Calculated properties

With DFT (r2SCAN), we obtain for RuCuSn4 intermetallic in I4/mcm a mean Ru Bader volume of 18.8 Å³, a mean Cu Bader volume of 14.5 Å³ and a mean Sn Bader volume of 21.9 Å³.
With r²SCAN+rVV10, we obtain for Ba2OTe (100) in P4/nmm (Ba2OTe-terminated, with Ba2OTe beneath, from the bulk band edges) a surface electron affinity (EA) of 1.83 eV.
With r²SCAN+rVV10, we obtain for Ag(111) on top of Hf-terminated SrHfO3(101) an interfacial distance of 2.31 Å.
Calculations on Y2PdAu8 intermetallic in Immm with DFT (r2SCAN) yield an ε2 at 0.5 eV excluding the intraband (Drude) term of 65, an ε2 at 0.75 eV excluding the intraband (Drude) term of 45, an ε2 at 1 eV excluding the intraband (Drude) term of 27, an ε2 at 1.25 eV excluding the intraband (Drude) term of 19, an ε2 at 1.5 eV excluding the intraband (Drude) term of 18 and an ε2 at 2 eV excluding the intraband (Drude) term of 17.
Calculations on the barium lutetium telluride BaLu2Te4 in Pnma (at T = 300 K) with r²SCAN+rVV10 yield a lattice component of thermal conductivity (κl) of 1.8 W m-1 K-1, a κ_lat without phonon-isotope scattering of 1.8 W m-1 K-1, a lattice thermal conductivity κL for 100 nm grains of 1.3 W m-1 K-1, a lattice contribution to the thermal diffusivity of 1.5 mm²/s, a CV/V of 1.20 MJ/(m³ K) and a heat-capacity-weighted anharmonic linewidth-to-frequency ratio in percent of 1.1.
With hybrid DFT (HSE06), we obtain for the potassium lithium strontium phosphide K2Li2SrP2 in R-3m a computed bandgap energy of 0.00 eV.
Calculations on BaMg2Ga2N4 in Cm with hybrid DFT (HSE06) yield a computed bandgap energy of 3.15 eV.
With DFT (r2SCAN), we obtain for CoNi2Rh intermetallic in Ama2 an average QTAIM charge of Co of 0.28 e, an average QTAIM charge of Ni of 0.04 e and an average QTAIM charge of Rh of -0.36 e.
With r²SCAN+rVV10, we obtain for the sodium zinc bromide Na6ZnBr8 in Fm-3m a K0 of 22 GPa.
With r²SCAN+rVV10, we obtain for the potassium gold sulfide KAu3S2 in P-3m1 an in-plane (ab) hole effective mass of 0.36 mₑ and a c-axis hole effective mass of 1.0 mₑ.
Calculations on cinnabar (mercuric sulfide) (ε_biax = +2% in the (0001) plane) with r²SCAN+D3(BJ) (remark: without LO-TO splitting) yield an ω_max(Γ) of 342 1/cm. Experimentally, unstrained HgS (P3121) has a highest zone-centre phonon of 342 cm⁻¹ (Raman and infrared spectroscopy).
Calculations on C3H4ON2S in P-1 with r²SCAN+rVV10 yield an average QTAIM charge of C of 0.85 e, an average QTAIM charge of H of 0.32 e, an average QTAIM charge of O of -1.24 e, an average QTAIM charge of N of -1.31 e and an average QTAIM charge of S of 0.05 e.
Calculations on Ge4SSeTe2 in R3m (ε_biax = -1.5% in the (0001) plane) with DFT (r2SCAN) yield a computed minimum direct energy gap of 0.827 eV.
With r²SCAN with HSE06 band edges, we obtain for interstitial N in cation-ordered wurtzite WZn3N4 (remark: further charges may be stable) an unpaired-electron count n_unp at a net charge of +3 of 0.00, an unpaired-electron count n_unp at a net charge of +2 of 1, an unpaired-electron count n_unp at a net charge of +1 of 0.00, an unpaired-electron count n_unp at a net charge of 0 of 1, an unpaired-electron count n_unp at a net charge of -1 of 0.00 and an unpaired-electron count n_unp at a net charge of -3 of 0.00.
With r²SCAN+U, we obtain for the magnesium manganese vanadium oxide Mg14MnVO16 in Pmmm an average QTAIM charge of Mg of 1.74 e, an average QTAIM charge of Mn of 1.46 e, an average QTAIM charge of V of 1.45 e and an average QTAIM charge of O of -1.71 e.
With DFT (r2SCAN), we obtain for BaGa2O4 in P21 a magnetic moment of 0.00 Bohr magnetons per atom.
With r²SCAN+rVV10, we obtain for the terbium silver telluride TbAgTe2 in P-42_1m (at T = 300 K) a phonon thermal conductivity in the a direction inside one 100 nm grain of 0.89 W m-1 K-1, a κL ∥ b (within one 100 nm grain) of 0.89 W m-1 K-1 and a lattice thermal conductivity κL of an individual 100 nm crystallite along the c axis of 0.68 W m-1 K-1.
With DFT (r2SCAN), we obtain for Fe2Ni8Ir intermetallic in C2/m (remark: metallic, and in good metals electrons carry most of the heat) a Pugh ratio (K/G) of 2.20, a longitudinal sound velocity vL of 5.82 km s⁻¹, a shear wave velocity of 3.10 km s⁻¹, a Debye sound velocity vD of 3.46 km s⁻¹, a Debye characteristic temperature of 461 K and a minimal lattice thermal conductivity (k_min) of 1.3 W m-1 K-1.
With r²SCAN+rVV10 with HSE06 band edges, we obtain for Ge on Se's site in α-GeSe in Pnma (in the growth that favours it most) (remark: further charges may be stable) an E_f(q = 0, EF = E_VBM) of 1.88 eV, an E_f(q = -1, EF = E_VBM) of 2.45 eV and an E_f(q = -2, EF = E_VBM) of 2.96 eV.
With DFT (r2SCAN), we obtain for the cerium uranium tantalum nitride Ce2UTaN6 in P2_1/c a Ce local moment of 0.45 μ_B and a U local moment of 0.06 μ_B.
With rev-vdW-DF2, we obtain for ScAl4B3N8 in P3m1 an electronic density of states near the Fermi level (within about 0.4 eV) of 0.268 states/eV per atom.
Calculations on a vacant Cu site in copper mercury indium sulfide Cu2HgIn2S5 in Cm (under growth conditions most conducive to the defect, on the 2a site at (0.19, 0, 0.19)) with r²SCAN with HSE06 band edges yield an E_f(q = 0, EF = E_VBM) of 0.72 eV and an E_f(q = -1, EF = E_VBM) of 0.75 eV.
Calculations on the (100) face of rubidium potassium magnesium hydride RbKMgH4 in I4mm (thickness t = 8.1 Å) with DFT (LDA) (remark: doubtful: it includes the strain energy of another functional's geometry) yield a specific surface energy of 0.46 J m⁻².
Calculations on the calcium titanium oxide CaTi11O20 in P-1 with r²SCAN+U yield a conduction-band effective mass of 11.00 mₑ.
With hybrid DFT (HSE06), we obtain for the calcium mercury indium fluoride CaHgIn2F10 in P-1 a conduction-band effective mass of 0.58 mₑ.
With DFT (r2SCAN), we obtain for AlFr2Te3O12 in R-3m an atomic volume of 14.4 A^3/atom.
Calculations on Li in an interstitial position in amorphous La40O60 (site-averaged, EF at the VBM, referenced to bcc Li) with DFT (r2SCAN) (remark: the same calculation in HSE06 failed its lab check; a learned potential made the glass) yield a formation energy E^f[X^q] at q = +1 of -3.19 eV and a formation energy E^f[X^q] at q = 0 of 0.24 eV.
Calculations on vanadium vacancy migration in V2CAs in P6_3/mmc (path: the easiest) with r²SCAN on a learned potential's paths yield a diffusion energy barrier of 2.69 eV.
With DFT (r2SCAN), we obtain for cobalt phosphoselenide in Pbca an electronic contribution to the dielectric constant of 18.7, an ε_ion of 3.68, a refraction index of 4.32, a birefringence Δn of 0.019, a reflectance in the transparent region below the gap of 0.390 and an electronic polarisability of 9.01 Å³ per formula unit.
With r²SCAN+rVV10, we obtain for HgCdGa intermetallic in I4mm an ωp (E ∥ a) of 8.35 eV, a b-axis plasma frequency of 8.35 eV, an ωp,c of 7.09 eV and a ħω_p (largest principal component) of 8.35 eV.
With DFT (r2SCAN), we obtain for Cu4Zn4Al in I4/mmm an ε′(633 nm) of -17 and an imaginary part of the dielectric constant at a wavelength of 633 nm of 22.
Calculations on RhSrSiN in P4/nmm with DFT (r2SCAN) yield a magnetic moment of 0.00 Bohr magnetons per atom.